Comparing methods with experiment: lattice constant a

Rb2NaMnF6 (I4/mmm): experiment: 5.915 Å (diffraction) | calculated: HSE06 hybrid DFT 5.935 Å; PBE+U 6.017 Å; r2SCAN meta-GGA 5.873 Å
Cs2UO4 (I4/mmm): experiment: 4.38 Å (K2MgF4 type); 4.4 Å (ceramic, 298 K, hot-pressed sample, powder XRD) | calculated: HSE06 hybrid DFT 4.396 Å; r2SCAN meta-GGA 4.403 Å; DFT (PBEsol) 4.371 Å
KCd4As3 (R-3m): experiment: 4.471 Å (200 K, diffraction) | calculated: r2SCAN meta-GGA 4.499 Å
NaLiS (P4/nmm): experiment: 4.026 Å (anti-PbFCl) | calculated: HSE06 hybrid DFT 4.016 Å; DFT (PBEsol) 3.993 Å; r2SCAN meta-GGA 4.011 Å
Be12Co (I4/mmm): experiment: 7.237 Å (ThMn12 type) | calculated: DFT (PBE) 7.153 Å; DFT (PBEsol) 7.128 Å
full-Heusler FeCo2Al: experiment: 5.73 Å (Heusler); 5.74 Å | calculated: DFT (PBEsol) 5.625 Å; DFT (PBE) 5.698 Å; r2SCAN meta-GGA 5.657 Å
ZrCl (R-3m): experiment: 3.41 Å (ZrCl type) | calculated: PBE+D3(BJ) 3.402 Å
Sr3ZnNb2O9 (P-3m1): experiment: 5.658 Å (hexagonal perovskite, ceramic, 298 K) | calculated: HSE06 hybrid DFT 5.667 Å; DFT (PBE) 5.719 Å